First-principles data

formula	symmetry	system	method	remark	result	experiment
Ti0.875V0.125O2	Pbca	random alloy	r2SCAN	-	mixing enthalpy ΔH_mix 5.3 meV/atom; enthalpic interaction parameter 0.146 eV per shared site; net magnetic spin moment μ_spin 0.04 Bohr magnetons per atom; D_calc 4.16 g/cm3; volume expansion relative to Vegard's rule 0.1 %	-
(010) orthorhombic Zn2HgS3 surface	Fdd2	17.6 Å thick	PBEsol	-	surface energy γ 0.37 J m-2	-
FeSn2(CN)6	P-3	-	r2SCAN+rVV10	-	position of the hole polaron level relative to the valence band edge 1.05 eV; self-trapping energy for holes 0.22 eV	-
tetragonal Al2Zn9Ca	I4_1/amd	-	r2SCAN	-	Bader volume averaged over Ca sites 14.5 Å3; Bader volume averaged over Zn sites 17.1 Å3; Bader volume averaged over Al sites 12.0 Å3	-
monoclinic ZnMg2S3	Cc	300 K	r2SCAN	-	third- to second-order force ratio F3/F2 in percent at classical thermal displacements 21; percent 4-phonon contribution to τ⁻¹ of heat-carrying phonons 8	-
monoclinic Mo6SnTe6	C2/m	-	r2SCAN+rVV10	-	5s-projected electron count per Sn site in the occupied bands 1.9; normalized first moment of the occupied Sn 5s projected density of states about EF -6.84 eV; 5p-projected electron count per Sn site in the occupied bands 1.9; 4d-projected electron count per Mo site in the occupied bands 5.2; normalized first moment of the occupied Mo 4d projected density of states about EF -2.96 eV; 5s-projected electron count per Te site in the occupied bands 1.8	-
tetragonal Bi2ZnBa	I4/mmm	-	r2SCAN+rVV10	has imaginary modes	most negative vibrational frequency of the lattice -56 cm-1	-
orthorhombic AlRbH2	Pnma	-	r2SCAN	-	Eg (r2SCAN, no SOC) 1.51 eV	-
2H-tungsten disulfide	-	600 K	r2SCAN+rVV10	-	third- to second-order force ratio F3/F2 in percent at classical thermal displacements 16; percent 4-phonon contribution to τ⁻¹ of heat-carrying phonons 11; tunnelling contribution as a percentage of thermal conductivity 0.00	-
orthorhombic La2Hf2O7 (lanthanum hafnate)	Cmc2_1	electrons in the conduction band	HSE06 with spin–orbit coupling	-	max. power factor/τ (T = 300 K) 5.5 ×10¹⁰ W/(m K² s); max. power factor/τ (T = 600 K) 11 ×10¹⁰ W/(m K² s); max. power factor/τ (T = 900 K) 15 ×10¹⁰ W/(m K² s)	-
orthorhombic Sn2Se3S	Pmn2_1	-	r2SCAN+rVV10	-	hole effective mass along a 0.58 m_e; hole effective mass along the c axis 2.0 m_e; hole effective mass along the b axis 3.1 m_e	-
rhombohedral TaAu3SeTe3	R3m	-	MACE-MPA-0 (machine-learned potential)	-	shear modulus (VRH average) 11.44 GPa; Hill-averaged Young's modulus 29.86 GPa; stiffness matrix element C11 42.13 GPa; stiffness matrix element C12 19.59 GPa; stiffness matrix element C13 16.17 GPa; stiffness matrix element C33 41.31 GPa	-
hexagonal Sn3Ga2Ba	P6/mmm	-	r2SCAN	-	5s-projected electron count per Sn site in the occupied bands 1.5; normalized first moment of the occupied Sn 5s projected density of states about EF -6.76 eV; 5p-projected electron count per Sn site in the occupied bands 2.6; normalized first moment of the occupied Sn 5p projected density of states about EF -3.20 eV	-
rhombohedral yttrium oxyfluoride	R-3m	nitrogen dopant on an oxygen site, at the chemical potential limit most favorable to the defect	r2SCAN with HSE06 band edges	-	E_f(q = 0, EF = E_VBM) 2.27 eV; E_f(q = -1, EF = E_VBM) 4.78 eV	-
tetragonal CeAg2CsF8	I422	-	r2SCAN	-	EFG tensor eigenvalue Vzz for Cs 12.8 ×10²¹ V/m²; Cs quadrupolar asymmetry parameter ηQ 0.00; magnitude of the Cs quadrupole coupling constant 1.06 MHz; position of the highest-frequency peak in the cesium NQR spectrum 0.227 MHz; EFG tensor eigenvalue Vzz for Ag 1.80 ×10²¹ V/m²; Ag quadrupolar asymmetry parameter ηQ 0.31	-
w-boron nitride	P6_3mc	-2.4% axial strain in the [1-100] direction	PBEsol	-	calculated minimum direct energy gap 8.132 eV	BN (hexagonal layered, P63/mmc): smallest direct gap = 6.36 eV (film, 300 K, photocurrent excitation spectroscopy)